Compound, Space group, Method, Volume per atom [Å^3/atom], experimental value
indium aluminum nitride In4AlN5, No. 119, r2SCAN meta-GGA, 14, -
A15 niobium-tin, -, DFT (PBEsol), 18, volume = 18.49 Å³/atom (diffraction)
KBa4O5, Immm, r²SCAN+rVV10, 21, -
CaBi6S9, P-31m, r²SCAN+rVV10, 27, -
CrVO4-type aluminum phosphate, -, OFR2, 10, AlPO4 (P3121): volume = 12.89 Å³/atom (diffraction)
zirconium disulfide (ZrS2), No. 164, HSE06+D3, 21, -
lanthanum gold telluride LaAuTe2, No. 6, r²SCAN+rVV10, 30, -
scandium zirconium oxide ScZr3O, No. 221, r2SCAN meta-GGA, 19, -
Sr2CaRh4Sn3 intermetallic, No. 115, r2SCAN meta-GGA, 23, -
barium bismuth iodide Ba2BiI, No. 166, r²SCAN+rVV10, 46, -
BaZnOS, Cmcm, HSE06 hybrid DFT, 20, "volume = 19.47 Å³/atom (240 K, diffraction)"
magnesium nickel antimonide MgNi5Sb, No. 123, r2SCAN meta-GGA, 13, -